The ionization energy of ruthenium (Ru) is 7.36 eV.

Rhenium (Re)'s ionization energy is 7.83 eV.

The ionization energy of the neptunium (Np) atom is 6.27 eV.

Uranium (U)'s ionization energy is 6.19 eV.

Gold (Au) has an ionization energy of 9.23 eV.

The measured ionization energy of calcium (Ca) is 6.11 eV.

The element antimony (Sb) has an ionization energy of 8.61 eV.

Dysprosium (Dy) has an ionization energy of 5.94 eV.

The element holmium (Ho) has an ionization energy of 6.02 eV.

The measured ionization energy of hafnium (Hf) is 6.83 eV.